Calculated properties

According to r²SCAN, RePS (space group Pmn21) has a mass density of 9.06 g/cm³, a signed distance to the hull of all other phases (positive above) of 86 meV/atom, a cohesive energy of 5.10 eV per atom and a N(E_F) of 0.07 per eV per atom. At the r²SCAN level, CrWO4 (space group Immm) shows a net magnetization of 0.00 μB/atom. At the GGA-PBE level, Al3PSb2 (space group I-4m2) shows an atomic volume of 26.7 A^3/atom. At the HSE06 level, Cs2CrSiN4 (space group F-43m) shows a calculated energy gap of 1.62 eV. At the r²SCAN level, delafossite CuRhO2 (space group R-3m) (temperature: 300) shows a four-phonon scattering fraction for heat-carrying modes at room temperature from the Boltzmann transport equation with r2SCAN of 20 % and a phonon mean-free-path at a normalised accumulated thermal conductivity of 0.5 at room temperature (Peierls–Boltzmann equation, r²SCAN) of 111.2 nm. At the rev-vdW-DF2 level, a 2D slab of ZnSnS2 (space group R3m) (4-layer slab) shows a cleavage energy of 0.29 J/m2. At the GFN1-xTB (tight binding) level, hexagonal close-packed titanium ((0001) biaxial strain, ε = +0.8%) shows an atomic volume of 18.4 A^3/atom. As measured, unstrained Ti (P63/mmc) has a volume of 17.66 Å³/atom (diffraction). At the SevenNet-l3i5+D3(BJ) (machine-learned potential) level, Bi2Sb4SeTe8 (space group Cm) shows a lowest optical-branch frequency at the BZ center (negative for an imaginary mode) of 31.88 cm⁻¹. According to GGA-PBEsol, a (001) slab of yttrium chromite (YCrO3) (space group Pnma) (film thickness 7.8 Å) (remark: not the ground state) has a net magnetization of 0.60 μB/atom. At the GGA-PBEsol level, α-LiH2N (space group I-4) ((110) biaxial strain, ε = -4.5%) shows a static k value of 6.6. At the r²SCAN+rVV10 level, Ba3H2I4 (space group P21/m) shows an atomic volume of 35.5 A^3/atom. At the DD-r²SCANH with spin-orbit coupling level, Tl2Ag2SiS4 (space group Ibam) shows an offset of the lowest direct gap above the band gap computed with DD-r²SCANH of 0.14 eV. According to r²SCAN, from the optical spectrum, CaZn2Ge2 (space group I4/mmm) has a plasma frequency of the conduction electrons of 4.04 eV. According to GGA-PBEsol, ordered CuGa0.5In0.5Se2 (space group I-4) ((001) biaxial strain, ε = -1.2%) has a lattice parameter a of 5.594 Å, a unit cell dimension c of 11.53 Å, a mass density of 5.777 g/cm³, a mean nearest-neighbour (NN) spacing of 2.414 Å, a shortest center-to-vertex distance in the Ga coordination polyhedron of 2.438 Å and a longest Ga–neighbour distance in the first coordination sphere of 2.438 Å. According to r²SCAN+D3(BJ), Ca2Sb (space group I4/mmm) (cell parameters taken from Ca2Bi) (remark: doubtful: the gap is so narrow that the bands may be crossed or inverted) has a calculated energy gap of 0.10 eV. According to r²SCAN+rVV10, RbK2PdF5 (space group Pnma) has a net magnetization of 0.00 μB/atom. According to a learned potential, quasi-harmonic to first order, on a structure that the potential relaxed and DFT didn't, SmNbO4 (space group I41/amd) has an orientationally averaged coefficient of linear thermal expansion α at room temperature from a machine-learned interatomic potential of 2.6 ppm/K, a mean linear thermal expansion coefficient from 300 to 1000 K predicted by a machine-learning potential of 3.4 ppm/K, an average Grüneisen parameter at room temperature from a machine-learning potential of 0.47, a thermal pressure coefficient at room temperature from a machine-learning potential of 0.99 MPa/K, an a-axis CTE at room temperature (MLIP) of -1.3 ppm/K and a linear thermal expansion coefficient along the b axis at room temperature from a machine-learned potential of -1.3 ppm/K. At the r²SCAN level, RbAlP2O6F2 (space group P-3m1) shows an energy gain upon hole self-trapping of 0.54 eV and a depth of the hole polaron level of 1.93 eV. According to GW (G₀W₀@PBE), hexagonal lithium phosphide (space group P63/mmc) ((11-20) biaxial strain, ε = +2%) has a calculated E_g (direct) of 2.886 eV. According to PBE+D3(BJ), a sheet of SnSSe (space group P3m1) (5 layers) has a cleavage energy of 0.36 J/m2. At the r²SCAN+rVV10 level, AgSbO3 (space group P-31c) shows a net magnetization of 0.00 μB/atom. According to LDA+U, WCrO6 (space group P4mm) (cell parameters taken from WMoO6) (remark: doubtful) has a calculated energy gap of 0.00 eV. According to GGA-PBEsol, cubic Laves phase CaNi2 (remark: without LO-TO splitting) has a maximum zone-center phonon frequency (no LO-TO splitting) of 247 cm⁻¹. According to GGA-PBEsol, Al (space group Fm-3m) (+1% uniaxial strain along [001]) has an atomic volume of 16.2 A^3/atom. When unstrained Al (Fm-3m) is measured, the volume is 16.41 Å³/atom (diffraction). According to PBEsol, from the optical spectrum, CaMgIn2 (space group Fm-3m) (wavelength: 555, thickness: 10) has a plasma frequency of the conduction electrons of 5.06 eV. At the GGA-PBE level, CsPb2I5 (space group I4/mcm) shows a net magnetization of 0.00 μB/atom. According to GGA-PBEsol, InAl2As3 (space group I-4m2) (cell parameters taken from GaAl2As3) has a mean nearest-neighbour (NN) spacing of 2.439 Å and an average of the 4 shortest interatomic distances from the In site of 2.553 Å. According to r²SCAN+rVV10, Na2Be(CO3)2 (space group C2/c) has a net magnetization of 0.00 μB/atom. At the r²SCAN+rVV10 level, Pb (space group Fm-3m) shows an atomic volume of 30.5 A^3/atom. In experiments on it, the volume is 30.32 Å³/atom (diffraction). According to GGA-PBEsol, Ba2PbSnO6 (space group Fm-3m) has a mass density of 7.80 g/cm³ and a N(E_F) of 0.04 per eV per atom. According to GGA-PBEsol, SrPd2Ga (space group R-3m) (wavelength: 800, thickness: 10) has a CIE b* of 3, a CIELAB chroma C*_ab of 3, an integrated solar absorptance A_sol of an optically flat surface of 36 %, a luminous transmittance in daylight (10 nm film) of 44 %, an energy width of the hyperbolic regime of 0.00 eV and a polarization-dependent reflectance difference (800 nm) of 52 points. At the r²SCAN+U level, Co5O8 (space group Cmc21) shows a mass density of 5.80 g/cm³ and a signed distance to the hull of all other phases (positive above) of 94 meV/atom.